## HgGeF5 [P-1]
r2SCAN+rVV10 results
mercury 5d occupation number per atom: 9.9
centroid of the occupied Hg 5d PDOS (E_VBM = 0): -4.43 eV
germanium 4s occupation number per atom: 0.5
centroid of the occupied Ge 4s PDOS (E_VBM = 0): -8.96 eV
germanium 4p occupation number per atom: 0.7
centroid of the occupied Ge 4p PDOS (E_VBM = 0): -5.96 eV

## Ni4CaSrGe2 [P-6m2]
DFT (r2SCAN) results
zz component of the Sr electric-field-gradient tensor in its principal axis system: -9.72 ×10²¹ V/m²
asymmetry parameter η of the Sr EFG tensor: 0.00
absolute value of eQV_zz/h at the strontium nucleus: 71.7 MHz
max. NQR freq. (Sr): 12.0 MHz
zz component of the Ca electric-field-gradient tensor in its principal axis system: -3.58 ×10²¹ V/m²
asymmetry parameter η of the Ca EFG tensor: 0.00

## In6Al2P5As3 [Cm]
hybrid DFT (HSE06) results
calculated minimum direct energy gap: 1.426 eV
orientationally averaged effective hole mass (harmonic average): 0.203 m_e

## perovskite WNaO3
hybrid DFT (HSE06) results
largest sphere-integrated W moment magnitude: 0.11 μB

## cuprite Cu2O, Mg_Cu–Zn_Cu pair
hybrid DFT (HSE06) results
remark: the host may rearrange around Mg_Cu–Zn_Cu(0); the host may rearrange around Mg_Cu–Zn_Cu(-1); at or just beyond a band edge in HSE06
ε(0/-) − Ev: 2.09 eV
Ec − ε(0/-): -0.06 eV

## RhMgY4 [F-43m]
DFT (r2SCAN) results
yttrium 4d occupation number per atom: 2.1
occupied Y 4d band centre relative to EF: -1.34 eV
rhodium 4d occupation number per atom: 8.4
occupied Rh 4d band centre relative to EF: -2.64 eV

## P4mm PbTiO3(100) on P-4m2 CdZnTe2(001) [zincblende (100)]
r2SCAN+rVV10 with HSE06 band edges results
valence band discontinuity ΔEv (positive if higher in the film): -1.98 eV
conduction band discontinuity ΔEc (positive if higher in the film): -0.648 eV

## LiHF2 [R-3m]
DFT (r2SCAN) results
electron DOS effective mass: 0.75 m_e
effective conduction band density of states (300 K): 1.6e+19 cm^-3
energy separation between the two lowest conduction bands: 4.84 eV
effective hole mass: 4.5 m_e
mdh*: 14 m_e
Nv at 300 K: 1.3e+21 cm^-3

## R-3m KNdTe2(0001) with a Fm-3m CaF2(111) overlayer
r2SCAN+rVV10 with HSE06 band edges results
remark: 4f levels left out
valence band discontinuity ΔEv (positive if higher in the film): -7.16 eV
conduction band discontinuity ΔEc (positive if higher in the film): 0.740 eV

## SnVTiC [P-3m1]
DFT (r2SCAN) results
density ρ: 6.73 g/cm^3
decomposition energy (negative if stable): 22 meV/atom
E_coh per atom: 5.65 eV/atom
electronic DOS g(EF): 0.46 per eV per atom

## SrAgPtSi2 [I-4m2]
hybrid DFT (HSE06) results
formation enthalpy: -0.56 eV/atom

## BeSe [P42/mnm], at 300 K
DFT (r2SCAN) results
wavenumber below which modes carry 50% of the heat in a polycrystal with 100 nm grains: 113 cm⁻¹
wavenumber below which modes carry 90% of the heat in a polycrystal with 100 nm grains: 175 cm⁻¹

## SnZnAu14 [P4/mmm]
DFT (r2SCAN) results
electronic density of states N(EF) with SO coupling: 0.32 per eV per atom

## GeSe2 [Fdd2], at 300 K
r2SCAN+rVV10 results
median heat-carrier speed in the least thermally conductive direction: 0.79 km/s
median τ of heat-carrying phonons along the direction of lowest κ: 6.3 ps

## SnMgAg2S4 [P-42m]
HSE06 + SOC results
undoped electrical conductivity over relaxation time at 900 K: 0.00042 ×10¹⁸ per Ω m s

## NbRu2Cu [P4/mmm]
SOGGA results
DOS near EF (about ±0.2 eV): 0.986 states/eV per atom
average vF: 3.219 10⁵ m/s

## BiPt16Sb [C2/m]
WC results
DOS near EF (about ±0.4 eV): 0.992 states/eV per atom

## Bi3Ba4SbO12 [C2/m], 121Sb Mössbauer spectrum
DFT (r2SCAN) results
Sb Mössbauer shift δ (w.r.t. InSb): 7.32 mm/s
Sb Mössbauer quadrupole coupling constant e²qQ: 0.46 mm/s
zz component of the Sb electric-field-gradient tensor in its principal axis system: -1.06 ×10²¹ V/m²
asymmetry parameter η of the Sb EFG tensor: 0.06

## ZnGeN2 [R-3m]
PET-OMat-S (machine-learned potential) results
volume: 9.9 Å³/atom
measured: ZnGeN2 (Pna21): volume 11.40 Å³/atom (diffraction)

## Li8PbO6 [R-3], interstitial Li, in the growth that favours it most
r2SCAN with HSE06 band edges results
remark: further charges may be stable
midgap formation energy: 0.80 eV

## TbPrO2Br2 [P4mm]
r2SCAN+rVV10 results
formation enthalpy: -3.23 eV/atom

## YPt2Zn [R-3m]
DFT (r2SCAN) results
⟨q_Bader⟩(Y): 1.84 e
⟨q_Bader⟩(Pt): -1.16 e
⟨q_Bader⟩(Zn): 0.48 e

## CoCl3 [P-31m]
rev-vdW-DF2 results
energy at which optical absorption first reaches 10 per micrometre: 1.358 eV
reflectivity at 589 nm: 19.36 %
RI at 589 nm: 2.361
extinction coefficient k at 589 nm: 0.644
RI at 193 nm: 0.723
extinction coefficient k at 193 nm: 0.110

## MoPd3Cu2 [P4/mmm]
DFT (r2SCAN) results
real dielectric function ε1(633 nm): -4.6
dielectric loss factor ε″ at 633 nm wavelength: 26